We ran a hybrid's calculation of manganese's light (HSE06 ΔSCF on r2SCAN+U's structure, scaled to measurement) on tetragonal CdMoTeO6 (P-42_1m) and found that its Mn²⁺ photoluminescence (PL) energy is 2.044 eV.
We ran a hybrid's calculation of manganese's light (HSE06 ΔSCF on r2SCAN+U's structure, scaled to measurement) on triclinic MgS2O7 (P-1) and found that its Mn²⁺ photoluminescence (PL) energy is 2.028 eV.
We ran a hybrid's calculation of manganese's light (HSE06 ΔSCF on r2SCAN+U's structure, scaled to measurement) on clinopyroxene MgGeO3 (C2/c) and found that its Mn²⁺ photoluminescence (PL) energy is 1.811 eV.